First-principles data

## Ca₆AgZn (space group I4/mmm)
r2SCAN results
elastic constant C11: 38.5 GPa
elastic constant C12: 17.5 GPa
elastic constant C13: 16.4 GPa
elastic constant C33: 38.0 GPa
elastic constant C44: 15.6 GPa
elastic constant C66: 17.8 GPa

## zinc-blende BeSe (space group F-43m), +1% biaxial strain in the (001) plane
r2SCAN results
calculated bandgap energy: 3.00 eV
lab value: unstrained BeSe (F-43m): band gap = 4.2 eV

## Ga₄PAsSb₂ (space group Pmm2), -1.5% uniaxial strain along [010]
HSE06 results
remark: without LO-TO splitting
highest optical phonon frequency at Γ: 339 1/cm

## SrCuZn₂Ga (space group Imm2)
r2SCAN results
cell volume per atom: 19.4 Å3/atom

## BaBr2F8 (space group I-4)
HSE06 results
calculated min. direct gap: 5.24 eV
calculated band gap including spin-orbit coupling: 5.19 eV

## BaSrRhGe (space group R3m)
r2SCAN-L results
average DOS within approximately ±0.2 eV of the Fermi level: 0.985 states/eV per atom
mean magnitude of the group velocity on the Fermi surface: 2.530 10⁵ m/s

## Ag₂SnTe₂Se(110) surface (space group Cmc2₁), SnTeSe-terminated, with Ag beneath
r2SCAN+rVV10 results
γ_surf: 0.36 J/m^2

## Nb₃SBr₇ (space group P3m1)
r2SCAN+rVV10 and r2SCAN results
ν of the strongest IR band: 187 1/cm
intensity of the strongest IR band: 411 km/mol
total infrared absorption intensity: 928 km/mol
ωLO,max: 438 1/cm

## Sr₂ZnF₆ (space group Cmce), conduction electrons
HSE06 + spin-orbit coupling results
(S²σ/τ)_max at T = 300 K: 3.2 ×10¹⁰ W/(m K² s)
(S²σ/τ)_max at T = 600 K: 8.8 ×10¹⁰ W/(m K² s)
(S²σ/τ)_max at T = 900 K: 15 ×10¹⁰ W/(m K² s)

## YBiO₄ (space group P2₁/c), at 300 K
r2SCAN results
phononic part of the thermal conductivity: 2.7 W/(m·K)
phonon thermal conductivity of the isotopically pure crystal: 2.7 W/(m·K)
κ_lat (grain size 100 nm): 2.1 W/(m·K)
lattice contribution to the thermal diffusivity: 1.1 mm²/s
isochoric heat capacity Cv: 2.46 MJ/(m³ K)
anharmonic linewidth/frequency (heat-capacity-weighted, %): 2.6

## Ba2CuWO6 (space group I4/mmm), (001) surface, ending in half a plane of Ba over O, from the bulk band edges
HSE06 results
surface ionisation energy: 4.22 eV

## AgAl₅Te₈ (space group C2)
r2SCAN+rVV10 results
c-axis electron effective mass: 0.15 m0
effective electron mass in the b direction: 0.39 m0
me*[100]: 0.40 m0

## NaEu2Se3 (space group Immm)
r2SCAN+rVV10 results
calculated bandgap energy: 0.00 eV

## LaAg4Zn2 (space group I4/mmm)
r2SCAN results
reflectivity at 450 nm: 56 %
reflectivity at 550 nm: 65 %
reflectivity at 633 nm: 65 %
reflectivity at 650 nm: 63 %

## Mg₂Cd₂Hg₂Te₃S₃ (space group C2)
PBEsol results
polycrystalline longitudinal sound velocity: 3.458 km s⁻¹
transverse sound velocity vt of the polycrystalline aggregate: 1.631 km s⁻¹
Debye temperature from elastic constants: 178.7 K

## MgMn₅O₈ (space group I4̄m2)
HSE06 results
high-frequency dielectric constant: 4.41
refractive index n: 2.10
Δn: 0.268
reflectance R (hν < Eg): 0.126
αel: 19.8 Å³ per formula unit

## KScO2 (space group R-3m), holes
r2SCAN + spin-orbit coupling results
S at carrier concentration 1e+18 cm⁻³ and T = 300 K: 664 μV K⁻¹
S at carrier concentration 1e+19 cm⁻³ and T = 300 K: 467 μV K⁻¹
S at carrier concentration 1e+20 cm⁻³ and T = 300 K: 280 μV K⁻¹
S at carrier concentration 1e+21 cm⁻³ and T = 300 K: 136 μV K⁻¹

## Li₂SrGeSe₄ (space group I4̄2m), at 2 GPa
HSE06 results
onset of the high-absorption region (α ≥ 10/μm): 3.877 eV
optical reflectance for 589 nm light: 17.67 %
index of refraction at 589 nm: 2.450
imaginary part of the refractive index at 589 nm: 0.000
index of refraction at 193 nm: 2.655
imaginary part of the refractive index at 193 nm: 1.773

## LaSc3Zn4 (space group P4/mmm)
r2SCAN results
Sc–Zn nearest-neighbor distance: 2.86 Å
La–Zn nearest-neighbor distance: 3.12 Å

## La₅Sn₃Br (space group P6₃/mcm)
r2SCAN results
elastic constant C11: 111 GPa
elastic constant C12: 38.5 GPa
elastic constant C13: 32.8 GPa
elastic constant C33: 71.3 GPa
elastic constant C44: 32.2 GPa

## red lead (Pb₃O₄)
r2SCAN results
Froehlich coupling parameter of the electron polaron: 1.53
polaronic binding energy of a conduction electron: 65 meV
electron polaron mass: 0.52 m0
hole Fröhlich parameter αh: 2.94
hole polaron binding energy: 127 meV
effective mass of the hole polaron: 2.7 m0

## bismuth oxytelluride (space group I4/mmm), vacancy on the Te sublattice
HSE06 results
remark: further charges may be stable
(2+/+) charge transition level above the VBM: 0.29 eV
(2+/+) charge transition level below the CBM: 0.00 eV
(+/0) charge transition level above the VBM: 0.29 eV
(+/0) charge transition level below the CBM: 0.00 eV

## Ta6Mo5Ga (space group Immm)
r2SCAN results
gallium electric field gradient (Vzz): 0.98 ×10²¹ V/m²
quadrupole asymmetry parameter for gallium: 0.79
absolute value of the nuclear quadrupole coupling constant of gallium: 4.07 MHz
maximum gallium nuclear quadrupole resonance (NQR) frequency: 2.24 MHz

## calcium molybdate (space group I4₁/amd), conduction electrons
r2SCAN + spin-orbit coupling results
S at carrier concentration 1e+18 cm⁻³ and T = 300 K: -520 μV K⁻¹
S at carrier concentration 1e+19 cm⁻³ and T = 300 K: -323 μV K⁻¹
S at carrier concentration 1e+20 cm⁻³ and T = 300 K: -144 μV K⁻¹
S at carrier concentration 1e+21 cm⁻³ and T = 300 K: -38 μV K⁻¹

## Rb₂YTe₃O₁₂ (space group R3̄m)
r2SCAN results
Y 4d projected DOS at the Fermi level (states/eV per Y atom): 0.078
Te 5s projected DOS at the Fermi level (states/eV per Te atom): 0.001
Te 5p projected DOS at the Fermi level (states/eV per Te atom): 0.005
O 2p projected DOS at the Fermi level (states/eV per O atom): 0.48

## BaSe (space group Pm-3m)
r2SCAN+rVV10 results
m*_DOS (electrons): 0.83 m0
effective density of states in the conduction band at 300 K: 1.9e+19 cm⁻³
energy offset of the second conduction band from the first: 0.00 eV
hole effective mass: 0.43 m0
m*_DOS,h: 1.2 m0
valence-band effective DOS at 300 K: 3.4e+19 cm⁻³

## C₁₂H₁₂F₄O₈Zn (space group P1̄)
r2SCAN+rVV10 results
cell volume per atom: 9.5 Å3/atom
lab value: volume = 10.09 Å³/atom (296 K, diffraction)

## Cs₂Ag(CO₃)₂ (space group C2/m)
r2SCAN results
m*h,b: 0.15 m0

## Gd₂GeO₅ (space group P2₁/c)
r2SCAN+rVV10 results
remark: the magnetic order is undecided
net spin moment: 0.44 μB per atom

## SrAg2GeS4 (space group I-42m)
r2SCAN results
energy of the next band above the CBM at the same k-point, relative to the CBM: 2.04 eV
minimum splitting between the top two valence bands near the VBM: 1.61 eV
smallest principal effective mass of holes: 0.39 m0
hole effective mass in the heaviest direction: 1.06 m0
energy separation between the VBM and the opposite-spin valence band edge: 0.00 eV
VB1–VB2 splitting at the VBM: 1.77 eV

## TaPdPt₂ (space group Pmmn)
LDA results
bulk modulus K: 295 GPa

## GaAl6Sb4As3 (space group R3m)
r2SCAN results
average electron effective mass: 0.12 m0